* Sc2Pt3Si5 in #72: r²SCAN calculated E_gap with SO coupling 0.00 eV
* wurtzite BeS in P63mc: r²SCAN softest optical mode frequency at q = 0 (negative if unstable) 166.8 cm^-1, isotropic average of the lattice thermal conductivity tensor at 300 K 118.7 W/m-K, in-plane (⊥ c) lattice thermal conductivity at 300 K 120.5 W/m-K, lattice thermal conductivity in the c direction at 300 K 115.1 W/m-K, directionally averaged lattice thermal conductivity at 300 K without isotope scattering 127.3 W/m-K
* Zn7P10 in #43: r²SCAN (remark: signs depend on the cell's orientation) ionic contribution to the clamped EO tensor element r13 -0.43 pm/V, ionic contribution to the clamped EO tensor element r51 0.49 pm/V, ionic contribution to the clamped EO tensor element r23 0.11 pm/V, ionic contribution to the clamped EO tensor element r33 0.05 pm/V, ionic contribution to the clamped EO tensor element r42 -0.18 pm/V
* NaLaTiO4 in P4/nmm, (100) surface, 5.6 Å film: AM05 CBM depth below vacuum 1.88 eV
* RuRh6Pt in #123: r²SCAN elastic stiffness constant C11 455 GPa, elastic stiffness constant C12 210 GPa, elastic stiffness constant C13 203 GPa, elastic stiffness constant C33 454 GPa, elastic stiffness constant C44 188 GPa, elastic stiffness constant C66 210 GPa
* melt-quenched amorphous silicon-nitrogen (67 at.% Si and 33 at.% N, density 2.723 g/cm³): r2SCAN+rVV10 (remark: a learned potential made the glass; this method failed its lab check; its conductivities tend to be low) Allen–Feldman κ at 100 K 0.444 W/m-K, Allen–Feldman κ at 150 K 0.644 W/m-K, Allen–Feldman κ at 200 K 0.774 W/m-K, Allen–Feldman κ at 250 K 0.858 W/m-K, Allen–Feldman κ at 400 K 0.981 W/m-K, Allen–Feldman κ at 500 K 1.02 W/m-K
* Cu3Au-type TiIr3, 20 GPa: CHGNet 0.3.0 (machine-learned potential) softest optical mode frequency at q = 0 (negative if unstable) 75.07 cm^-1
* Sr2PdPt3As4 in #115: r²SCAN mean atoms-in-molecules (AIM) basin volume for Sr 17.8 Å^3, mean atoms-in-molecules (AIM) basin volume for Pd 19.5 Å^3, mean atoms-in-molecules (AIM) basin volume for Pt 22.9 Å^3, mean atoms-in-molecules (AIM) basin volume for As 19.0 Å^3
* In2Ga2P3As in #42, neutral O(i), 32-atom host supercell: HSE06 calculated max. energy gap near E_F 1.545 eV, calculated gap between the highest occupied and lowest unoccupied levels 1.545 eV
* MgNi4O8 in #166: r2SCAN+U calculated direct band gap 0.78 eV
* C16H18CuO10 in #2: r2SCAN+rVV10 average on-site plus induced spin moment μ_s per Cu 1 μB
* hexagonal lanthanum oxide (0001) surface in #164, top layer O, then La: r²SCAN scalar surface stress ½ Tr f (positive if tensile) 3.0 N/m
* C10H8Br4Cu2S8 in #14: HSE06 calculated energy band gap 0.29 eV
* LaScRuGe2 in #119: r²SCAN unscreened Drude plasma energy 3.27 eV, lowest principal unscreened plasma frequency 2.48 eV, ħω of the lowest plasmon 15.33 eV, solar absorptance of an opaque sample 50 %, visible transmittance T_vis at a film thickness of 10 nm 24 %, energy width ΔE of the hyperbolic window 0.00 eV
* Cs2CaEuBi2 in #115, 300 K: r2SCAN+rVV10 κ_L,a 1.2 W/m-K, lattice thermal conductivity κ_l in the b direction 1.2 W/m-K, phonon thermal conductivity parallel to c 0.69 W/m-K
* ordered CdTe0.75S0.25 in #25, n-type conduction: r2SCAN+SOC thermoelectric power at 900 K and a carrier density of 1e+18 cm⁻³ -354 uV/K, thermoelectric power at 900 K and a carrier density of 1e+19 cm⁻³ -179 uV/K, thermoelectric power at 900 K and a carrier density of 1e+20 cm⁻³ -65 uV/K
* perite (PbBiO2Cl), structure from r2SCAN relaxation: HLE17 calculated energy band gap 2.92 eV; vs observed: optical gap = 2.45 eV (at an unstated temperature, by diffuse reflectance, on a powder)
* Rb2CuAsO4 in #11: r²SCAN E_hull 1 meV/atom, atomisation energy per atom 4.02 eV per atom, density 4.11 g/cm3
* Ir4Ge3Si in Pm: r²SCAN ΔH_f -0.43 eV per atom
* CaZn2BiSb in #156: r2SCAN+rVV10 density of states at the Fermi level 0.024 per eV per atom
* Ti4FeIr in #123: r²SCAN real part of the dielectric function at 633 nm 6.0, imaginary part of the dielectric constant at a wavelength of 633 nm 34
* Mg2Pd5InSi2 in #127: r²SCAN ρλ figure of merit along the worst transport axis 23.3 ×10⁻¹⁶ Ω m²
* Au2RhIn in #119: r²SCAN DOS at E_F with SOC 0.31 per eV per atom
* MgZn2O3 in #71: PBEsol ΔE relative to Imm2 23.87 meV/atom